a-Pr₀.₇Zr₀.₃ON₀.₄₃ in contact with GaN | r2SCAN with hybrid band edges (remark: a learned potential made the glass; this method failed a lab check: barrier for electrons; 4f levels left out) | conduction band discontinuity (barrier for electrons): 0.883 eV
K₃TiCl₇ in No. 8 | r2SCAN+rVV10 | ΔEf: -2.10 eV atom⁻¹
AcPd₄Cd in No. 216 | r2SCAN | Fermi-level DOS including spin-orbit effects: 0.47 per eV per atom
Hf3FeRu2 in P4/mmm | r2SCAN | 11 component of the elastic stiffness tensor in Voigt notation: 381 GPa | 12 component of the elastic stiffness tensor in Voigt notation: 99.2 GPa | 13 component of the elastic stiffness tensor in Voigt notation: 96.9 GPa | 33 component of the elastic stiffness tensor in Voigt notation: 379 GPa | 44 component of the elastic stiffness tensor in Voigt notation: 79.0 GPa | 66 component of the elastic stiffness tensor in Voigt notation: 82.6 GPa
alpha-As | PBE+D3 | mean atomic volume: 20.9 Å^3/atom [observed: volume = 21.30 Å³/atom (4 K, diffraction)]
Pm-3m FeCo(110) on Fm-3m NiO(100) | r2SCAN+rVV10 | shortest interatomic distance across the interface: 2.00 Å | interface dipole: 1.03 eV
In₃Al₃P₂As₄ in No. 156 | MACE-MPA-0 (machine-learned potential) | frequency of the lowest Γ-point optical mode (negative values denote imaginary frequencies): 31.67 cm^-1
Cs₂ZrF₆ in No. 164, chromium on the zirconium site | r2SCAN with HSE06 band edges | ε(+/0) − Ev: 2.51 eV | Ec − ε(+/0): 6.71 eV | ε(0/-) − Ev: 4.80 eV | Ec − ε(0/-): 4.41 eV
SrSnOTe in Pnma | HSE06+SOC | intrinsic charge-carrier density (ni, 900 K): 1.5e+16 per cm³
Ti5S4 in I4/m | r2SCAN | transition temperature Tc calculated with μ* set to 0.10: 12 K | transition temperature Tc calculated with μ* set to 0.16: 6.8 K
AgAu₄ZnAl₂ in No. 166 | r2SCAN | free-carrier plasma energy without interband screening: 8.56 eV | lowest of the three principal unscreened plasma energies: 8.29 eV | lowest plasmon energy ħω_pl: 14.91 eV | negative of the ratio of the real to the imaginary part of the permittivity at 633 nm: 0.69 | fraction of incident sunlight absorbed by an opaque specimen: 22 % | T_vis of a 10 nm film: 21 %
BaMnP₂O₇ in No. 2 | r2SCAN+U | ΔEf: -2.80 eV atom⁻¹
Ta₃C in No. 12, NSP calculation | r2SCAN | density ρ: 15.38 g/cm^3 | cohesion energy: 8.35 eV atom⁻¹ | N(EF): 0.468 per eV per atom
Gd₅Ru₂O₁₂ in No. 12, neutral missing oxygen atom, 4i, frac. coords. 0.0 0 0.69, μ_O at the O-rich limit | r2SCAN | formation energy before geometry optimization: 4.04 eV | variation of the total magnetic moment: 0.0 μ_B
LiV₂N₃ in No. 63 | PBEsol+DMFT at 600 K | magnetic-ion character at the poorer band edge in DMFT, set to 0 if gapless or if a wide band determines the gap: 0.00 %
WGe₂ in No. 139, bismuth on the tungsten site, 1 of 9 replaced | PET-MAD-S 1.6 (machine-learned potential) | substitution energy E_sub: 4.48 eV
AlP3N3HBr4Cl6 in P-1 | r2SCAN+rVV10 | Vzz at the Al nucleus: 0.64 ×10²¹ V/m² | Al quadrupolar asymmetry parameter ηQ: 0.25 | absolute value of eQV_zz/h at the aluminum nucleus: 2.26 MHz | highest NQR transition frequency for Al: 0.669 MHz | Vzz at the H nucleus: 2.88 ×10²¹ V/m² | H quadrupolar asymmetry parameter ηQ: 0.20
Na₂AcCrH₈ in No. 164 | r2SCAN | Vzz at the Cr nucleus: -1.31 ×10²¹ V/m² | Cr quadrupolar asymmetry parameter ηQ: 0.03 | absolute value of eQV_zz/h at the chromium nucleus: 4.76 MHz | highest NQR transition frequency for Cr: 2.38 MHz
SrIn₂Cl₄ in No. 12 | r2SCAN+rVV10 | hole effective mass mh* at 6° from [100]: 0.81 m_e | hole mass along the b-axis: 1.9 m_e | hole mass 6° off the ab-plane normal: 10 m_e
Sn6SSeTe4 in P-3m1 | LC-ωPBE (remark: doubtful: the run may have ended in a false, metastable or unconverged electronic or spin state) | calculated E_gap: 0.79 eV
YAg₂Zn₂ in No. 139, +2.4% biaxial strain parallel to (110), zero out-of-plane strain | PBEsol | electronic density of states near the Fermi level (within about 0.2 eV): 0.546 states/eV per atom | E(ε) − E(0): 13.49 meV per atom | half-trace of the in-plane stress tensor (compression negative): 4.549 GPa
LaAg₂Al₁₀ in No. 69 | r2SCAN | interband imaginary permittivity ε″ at 0.5 eV: 167 | interband imaginary permittivity ε″ at 0.75 eV: 105 | interband imaginary permittivity ε″ at 1 eV: 81 | interband imaginary permittivity ε″ at 1.25 eV: 54 | interband imaginary permittivity ε″ at 1.5 eV: 39 | interband imaginary permittivity ε″ at 2 eV: 25
Sc₃MgHf₂ in No. 123 | r2SCAN | interband imaginary permittivity ε″ at 0.5 eV: 70 | interband imaginary permittivity ε″ at 0.75 eV: 54 | interband imaginary permittivity ε″ at 1 eV: 43 | interband imaginary permittivity ε″ at 1.25 eV: 30 | interband imaginary permittivity ε″ at 1.5 eV: 21 | interband imaginary permittivity ε″ at 2 eV: 18
Al2SiTe in I-42d, Te vacancy | r2SCAN+rVV10 with HSE06 band edges | ε(2+/+) − Ev: 0.59 eV | Ec − ε(2+/+): 0.99 eV | ε(+/0) − Ev: 0.60 eV | Ec − ε(+/0): 0.98 eV
C₆H₁₂K₂MnN₈O₁₆ in No. 2 | r2SCAN+U+rVV10 | fully spin-polarised energy range at the top of the valence band: 0.59 eV | onset of opposite-spin states above the bottom of the conduction band: 0.02 eV
TaVO₄ in No. 109 | r2SCAN+U | largest local moment: 1.54 μ_B | magnetic polarization J: 0.35 T | energy of the lowest non-ferromagnetic order relative to the ferromagnetic state: 6 meV per magnetic atom
PbS3 in P21/m | r2SCAN+SOC (remark: The undoped crystal's own electrons and holes change the coefficient by 10 μV/K or more up to 10¹⁸ per cm³ at 600 K and up to 10¹⁹ at 900 K, and the second set's often at heavier doping and lower temperature too. Those values hang on the gap, and on giving electrons and holes the same relaxation time. r2SCAN usually makes a gap too narrow. HSE06 gives these bands a gap of 0.60 eV) | Seebeck coeff. (intrinsic, 3rd most conductive direction, 300 K): -281 uV/K | Seebeck coeff. (intrinsic, 3rd most conductive direction, 600 K): -31 uV/K | Seebeck coeff. (intrinsic, 3rd most conductive direction, 900 K): 98 uV/K
Sr₄BiI₅ in No. 12, missing strontium atom, 4i site at (0.17, 0, 0.11) | HSE06 (remark: further charges may be stable) | ε(-/2-) − Ev: 0.71 eV | Ec − ε(-/2-): 1.28 eV
MoAl₂ in No. 63 | r2SCAN | 11 component of the elastic stiffness tensor in Voigt notation: 271 GPa | 12 component of the elastic stiffness tensor in Voigt notation: 85.3 GPa | 13 component of the elastic stiffness tensor in Voigt notation: 160 GPa | 22 component of the elastic stiffness tensor in Voigt notation: 277 GPa | 23 component of the elastic stiffness tensor in Voigt notation: 66.1 GPa | 33 component of the elastic stiffness tensor in Voigt notation: 255 GPa
TlH₂AsO₄ in No. 43 | r2SCAN | thallium 6s occupation number per atom: 1.9 | centroid of the occupied Tl 6s PDOS (E_VBM = 0): -1.94 eV | thallium 6p occupation number per atom: 0.5 | centroid of the occupied Tl 6p PDOS (E_VBM = 0): -2.56 eV | hydrogen 1s occupation number per atom: 0.4 | centroid of the occupied H 1s PDOS (E_VBM = 0): -6.71 eV
CuV(PO₄)₂ in No. 11, calculated at 600 K | r2SCAN | phonon frequency below which 50% of the heat is carried: 65 cm^-1 | phonon frequency below which 90% of the heat is carried: 251 cm^-1
Sc₈ZnGa₂ in No. 12 | r2SCAN | calculated E_gap: 0.00 eV